Calculations on holes in F₂GeO in Pnna with r²SCAN + SOC (remark: The holes are so heavy that they may hop rather than move in bands, which the calculation assumes) yield a Seebeck coefficient (1e+18 cm⁻³ doping, 300 K) of 844 uV/K, a Seebeck coefficient (1e+19 cm⁻³ doping, 300 K) of 646 uV/K, a Seebeck coefficient (1e+20 cm⁻³ doping, 300 K) of 447 uV/K and a Seebeck coefficient (1e+21 cm⁻³ doping, 300 K) of 249 uV/K. With r²SCAN+rVV10, we obtain for Sb₁₁Sn in P3m1 a Fermi-level density of states of 0.25 per eV per atom. With r2SCAN, we obtain for Y3Zn2 in P4/mmm an elastic stiffness C11 of 89.9 GPa, an elastic stiffness C12 of 41.0 GPa, an elastic stiffness C13 of 39.3 GPa, an elastic stiffness C33 of 82.2 GPa, an elastic stiffness C44 of 40.7 GPa and an elastic stiffness C66 of 37.6 GPa. With r2SCAN, we obtain for Pd₃W in Pmmn an average interband ε₂ between 800 and 2500 nm of 34. Calculations on hexagonal gadolinium(III) hydroxide with r2SCAN yield a net magnetization of 0.0 μB/atom. Experimentally, it has a saturation moment per atom of 0.9986 μB (powder, in a saturating field, 2 K, SQUID magnetisation). Calculations on Ag₂Au₆Mn(100) surface in C2/m (d_slab = 8.6 Å) with MS-B86bl (remark: doubtful) yield a spin polarization ratio near the Fermi energy of 1.58 %. With r2SCAN, we obtain for Ge₃Ta₅ in I4/mcm an Ep,mid/Ep,max of the three principal plasma energies of 1, a solar absorptance of a flat surface of 44 %, a luminous transmittance in daylight (10 nm film) of 25 %, a plasmonic quality factor −ε1/ε2 at 250 nm of 0.00, a R(250 nm) of 46 % and a polarization contrast in reflectance at 250 nm of 0 points. With r2SCAN, we obtain for Mg₂Pd₉Sc in P4/mmm a compression modulus of 147 GPa. With r2SCAN, we obtain for O₅TeZn₂ in C2/c a Δa/a0 in percent at a ΔV/V0 of 1% of 0.40, a percentage b-axis strain at 1% volumetric strain of 0.41 and a percent expansion of the c axis for 1% volume expansion of 0.29. Calculations on AgO₈W₂Y in C2/m with r2SCAN yield a high-frequency dielectric constant of 4.46, an ionic dielectric constant ε_ion of 11.0, a refractive index n of 2.11, a birefringence of 0.118, a reflectance R (hν < Eg) of 0.128 and an electronic polarisability of 19.5 Å³ per formula unit. Calculations on CaRhSe₃ in Cmcm (+1% equibiaxial strain in (001)) with MACE-MPA-0 (machine-learned potential) yield a strain energy per atom of 1.323 meV/atom and an average in-plane normal stress (+ tensile, − compressive) of 0.984 GPa. With HSE06, we obtain for the Al-vacancy pair (AlHf–VO) in ordered Hf₀.₅Zr₀.₅O₂ in Pc (ordered alloy phase) (remark: the host may rearrange around Al_Hf(+1)) a pairing energy (positive means attraction) for Fermi level at the host's own trapped hole's level of 0.56 eV. Calculations on amorphous 58.2SiO₂–23.4Y₂O₃–18.4Al₂O₃ (mol%) with r²SCAN with HSE06's shift (remark: a learned potential made the glass) yield a calculated Tauc gap of 6.262 eV and an index of refraction (n) for 633 nm light of 1.726. Calculations on Ba₂BiMgO₆ in Fm3̄m with r2SCAN yield an average Bader charge of Ba of 1.59 e, an average Bader charge of Bi of 2.60 e, an average Bader charge of Mg of 1.77 e and an average Bader charge of O of -1.26 e. Calculations on LaAg in Cmcm with r2SCAN yield a net magnetization of 0.1 μB/atom. With PBEsol, we obtain for AuIn₃(100) surface in Pmmn (d_slab = 10.4 Å) a surface energy γ of 0.7 J m-2. Calculations on strontium zinc tungstate in P2₁/c with r2SCAN yield a hole eff. mass (b direction) of 0.94 m0, an effective hole mass parallel to a of 1.2 m0 and an out-of-plane hole effective mass (⊥ ab) of 1.4 m0. Calculations on ordered Hf₀.₅Ti₀.₅ZrO in P1 (under 3 GPa) with HSE03 yield an average volume per atom of 15 Å3/atom. Calculations on the (100) surface of CaCuF4 in I4/mcm (ending in 2 F over CaCu) with r2SCAN yield an atom-projected moment m of the Cu atoms closest to the surface of 0.75 Bohr magnetons. With r2SCAN, we obtain for SrSc2Ni3 in P4/mmm a formation energy of -0.2 eV/atom. Calculations on C₄MoTi₄ in I4/m with r2SCAN yield a Ti 3d projected DOS at the Fermi level (states/eV per Ti atom) of 0.49, a Mo 4d projected DOS at the Fermi level (states/eV per Mo atom) of 1.13 and a C 2p projected DOS at the Fermi level (states/eV per C atom) of 0.11. With r2SCAN, we obtain for Mo₅Zr in C2/m a shear modulus G of 99.0 GPa, a Young's modulus E of 259 GPa, a Poisson's ratio (μ) of 0.31, a mass density of 9.59 g/cm^3, a bulk modulus B of 228 GPa and an elastic anisotropy index Aᵁ of 0.28. With r2SCAN, we obtain for orthorhombic manganese(II) orthovanadate a maximum local magnetic moment of 4.04 Bohr magnetons, a μ_0M_s of 0.00 T and an energy by which FM order is favored over the best competing order of -33 meV per magnetic atom. As measured, Mn3V2O8 (Cmce) has an ordered moment of 3.9 μB (for Mn, 3.04 K, neutron powder diffraction). With r2SCAN, we obtain for Cu₂Mg₃Y₂ in C2/m an elastic stiffness C11 of 73.0 GPa, an elastic stiffness C12 of 53.4 GPa, an elastic stiffness C13 of 36.6 GPa, an elastic stiffness C22 of 68.6 GPa, an elastic stiffness C23 of 52.3 GPa and an elastic stiffness C33 of 77.2 GPa.